According to r²SCAN+rVV10, tetragonal CoRuMoO₆ [P4₂nm] has a maximum on-site magnetic moment of 0.57 Bohr magnetons, a magnetic polarization J of 0.13 T, an absolute value of the spin polarization at E_F of 100 % and a magnetic energy difference ΔE = E_other − E_FM (lowest-energy other order) of 21.8 meV per magnetic atom.
At the r²SCAN level, MgCu3Al4Sn [I-4m2] shows a theoretical band gap of 0.00 eV.
According to r²SCAN, monoclinic La₂Cu [C2/m] has a mass density of 6.32 g cm⁻³ and a cohesive energy of 4.00 eV per atom.
According to AM05, rock-salt NbC [Fm-3m] (+1.6% biaxial strain in the (111) plane, other dimensions held) has an in-plane ρλ product of 7.368 10⁻¹⁶ Ω m², a ρλ product along [001] of 7.082 10⁻¹⁶ Ω m², an energy difference ΔE with respect to the unstrained lattice of 12.51 meV atom⁻¹ and a mean in-plane stress σ_∥ (positive = tensile) of 11.16 GPa.
At the PBE level, NiAs2O6 [P-31m] shows a magnetic moment per atom of 0.00 Bohr magnetons per atom.
At the PBE+rVV10L level, orthorhombic WMo(110) surface [Cmme] (9.0 Å film) (remark: doubtful: it includes the strain energy of another functional's geometry) shows a surface energy σ of 3.59 J/m^2.
At the r²SCAN level, D8₈ Mn₅Si₃ shows a magnetic moment per atom of 1.75 Bohr magnetons per atom.
According to PET-MAD corrected by r²SCAN, by classical dynamics at 300 K, monoclinic WSbO₅F [Cc] (temperature: 1200) has a linear CTE at room temperature (MD, DFT-corrected potential) of 3.4 ppm/°C.
At the PBEsol level, MgAgAs-type ScAuSn shows a volume per atom of 22.1 Å^3/atom. As measured, it has a volume of 22.04 Å³/atom (diffraction).
According to G0W0 from r²SCAN (with r²SCAN's spin-orbit coupling added), monoclinic PbTiGeO₅ [C2/c] has a theoretical spin-orbit-corrected G0W0 minimum direct gap of 3.68 eV and a smallest vertical gap minus band gap by single-shot GW including spin-orbit effects of 0.00 eV.
According to PBE, tetragonal BaSnHf₂O₆ [P4/mmm] has a formation energy per atom of -2.89 eV per atom.
According to r²SCAN, MoTc3Al2B4 [Amm2] has a formation energy per atom of -0.51 eV per atom.
At the PBE level, CaMgSn [Pnma] shows a magnetic moment per atom of 0.00 Bohr magnetons per atom.
According to PBEsol, wurtzite CdTe [P63mc] has a speed of sound (shear waves, polycrystal) of 1.531 km s⁻¹ and a Θ_D (elastic) of 157.7 K. Experimentally, CdTe (zincblende, F-43m) has a transverse speed of sound of 1.7 km/s (300 K) and a Debye temperature of 160 K (calorimetric, low-temperature limit).
According to r²SCAN with spin-orbit coupling in second variation, trigonal FeTiOsO₆ [P312] has a μ_orb of the most magnetic atom (r2SCAN) of 0.035 Bohr magnetons.
According to PBEsol, ZrHfC2 [P-6m2] has a mass density of 9.799 g cm⁻³, a mean nearest-neighbour distance of 2.311 Å, a cell length a of 3.328 Å, a cell length c of 5.189 Å and a ⟨d⟩ from the Hf site to its 6 NNs of 2.304 Å.